Formula & Symmetry & System & Functional & Remark & Result & experiment \\
\hline
LaBiS$_3$ & P2$_1$/m & - & HSE06+SOC & - & intrinsic conductivity normalised by the relaxation time τ at 900 K 0.0021 ×10¹⁸ per Ω m s & - \\
Zr$_2$ON$_2$ & I4/mmm & temperature: 600 K & r²SCAN & - & κ$_{lat}$ 10 W m-1 K-1; monoisotopic lattice thermal conductivity 10 W m-1 K-1; κ$_{lat}$ (grain size 100 nm) 6.8 W m-1 K-1; thermal diffusivity of the lattice 4.8 mm²/s; constant-volume heat capacity 2.14 MJ/(m³ K); heat-capacity-weighted relative anharmonic linewidth (% of phonon frequency) 4.2 & - \\
WCr$_2$PtN & P4/mmm & neutral vacancy on the chromium sublattice, 40-atom simulation cell, with respect to the elemental phases & MACE-MPA-0 (machine-learned potential) & - & defect formation enthalpy ΔH$_f$ 1.37 eV & - \\
cubic Pr$_2$O$_3$(110) covered by cubic ThTe(110) & - & - & r²SCAN+rVV10 & - & shortest nearest-neighbour distance across the interface 2.17 Å; interfacial dipole shift 1.31 eV & - \\
Sc$_6$P$_2$N & P2$_1$/c & - & r²SCAN & - & bulk resistivity times mean free path along the axis where the product is largest 49.3 ×10⁻¹⁶ Ω m² & - \\
TiNiC$_2$ & P4/nmm & - & r²SCAN & - & formation enthalpy -0.26 eV per atom & - \\
Mg$_8$Zn$_2$Al & Immm & - & r²SCAN & - & nearest-neighbour Mg–Zn distance 2.80 Å; nearest-neighbour Mg–Al distance 2.96 Å; distance between nearest magnesium atoms 2.97 Å & - \\
CaMgSc4O8 & R3m & - & r²SCAN & - & conduction-band effective mass 1.00 m_e & - \\
BaTaF7 & P2_1/m & p-type transport & r²SCAN+SOC & The holes are so heavy that they may hop rather than move in bands, which the calculation assumes & absolute Seebeck coefficient S(T = 600 K) at doping level N = 1e+18 cm⁻³ 848 μV/K; absolute Seebeck coefficient S(T = 600 K) at doping level N = 1e+19 cm⁻³ 650 μV/K; absolute Seebeck coefficient S(T = 600 K) at doping level N = 1e+20 cm⁻³ 452 μV/K; absolute Seebeck coefficient S(T = 600 K) at doping level N = 1e+21 cm⁻³ 254 μV/K & - \\
TiW2NbSi4 & Pmm2 & - & HSE & doubtful: it includes the strain energy of another functional's geometry & formation enthalpy -0.24 eV per atom & - \\
potassium cuprate(III) (KCuO$_2$) & Cmcm & - & r²SCAN & - & formation energy relative to the convex hull 0.0 meV atom⁻¹; cohesive energy of the solid 3.77 eV per atom; ρ 3.24 g/cc & - \\
BaAu$_2$GaGe & P4/nmm & - & PET-OMat-S (machine-learned potential) & - & formation enthalpy -0.55 eV per atom & - \\
Bi3NbO7 & C2221 & (010) surface, ending in O (out of 4 O) over 2 Bi, 3 O (out of 4 O) and 2 O, from the bulk band edges & r²SCAN & - & surface ionisation energy 5.06 eV & - \\
Nb$_2$PdPt & Cmmm & - & r²SCAN & - & unscreened Drude plasma frequency ħω_p 6.43 eV; minimum unscreened ħω_p over polarizations 6.34 eV; lowest plasmon energy ħω_pl 13.16 eV; −ε$_1$/ε$_2$ at 633 nm 0.41; solar absorptance of an opaque sample 34 %; visible light transmittance of a 10 nm film 19 % & - \\
BaPtP2O7 & C2/c & - & r²SCAN+rVV10 & - & cell volume per atom 14.2 Å³ per atom & - \\
ErFeC2 & Amm2 & - & r²SCAN & - & bulk resistivity times mean free path along the axis where the product is largest 25.3 ×10⁻¹⁶ Ω m² & - \\
Rh$_3$In$_3$Ga & R-3m & - & r²SCAN & - & ε″ (interband, 3 eV) 6.8; ε″ (interband, 5 eV) 8.5 & - \\
SrP5 & P21/m & - & r²SCAN & - & elastic constant C$_{46}$ -6.0 GPa & - \\
CaGd$_2$Te$_4$ & P2/m & - & r²SCAN+rVV10 & - & m$_e$* (DOS) 0.61 m_e; N$_c$ at room temperature 1.2e+19 cm^-3; ΔE to next CB (same spin) 0.10 eV; hole effective mass 0.71 m_e; DOS effective mass m*$_{DOS}$ (holes) 0.99 m_e; effective DOS N$_v$ (T = 300 K) 2.5e+19 cm^-3 & - \\
Li$_2$Zr$_2$Pt$_2$GaAl & P-4m2 & - & r²SCAN & - & cell volume per atom 15.8 Å³ per atom & - \\
Fr$_3$MgH$_5$ & I4/mcm & - & r²SCAN+rVV10 & - & mean Bader charge on francium atoms 0.78 e; mean Bader charge on magnesium atoms 1.60 e; mean Bader charge on hydrogen atoms -0.79 e & - \\
CaMn$_4$O$_6$ & P2$_1$ & - & HSE & - & theoretical smallest valence-to-conduction band separation at the same k-point 2.18 eV & - \\
thallium aluminum molybdate (TlAlMo$_2$O$_8$) & P-3m1 & - & r²SCAN & - & molybdenum electric field gradient (V$_{zz}$) 2.35 ×10²¹ V/m²; EFG asymmetry parameter η at the Mo site 0.00; magnitude of e²qQ/h at the Mo site 1.25 MHz; highest nuclear quadrupole resonance frequency of molybdenum 0.375 MHz & - \\
β-manganese pyrovanadate & - & - & r²SCAN+U & - & cell volume per atom 12.7 Å³ per atom & volume = 12.85 Å³/atom (diffraction) \\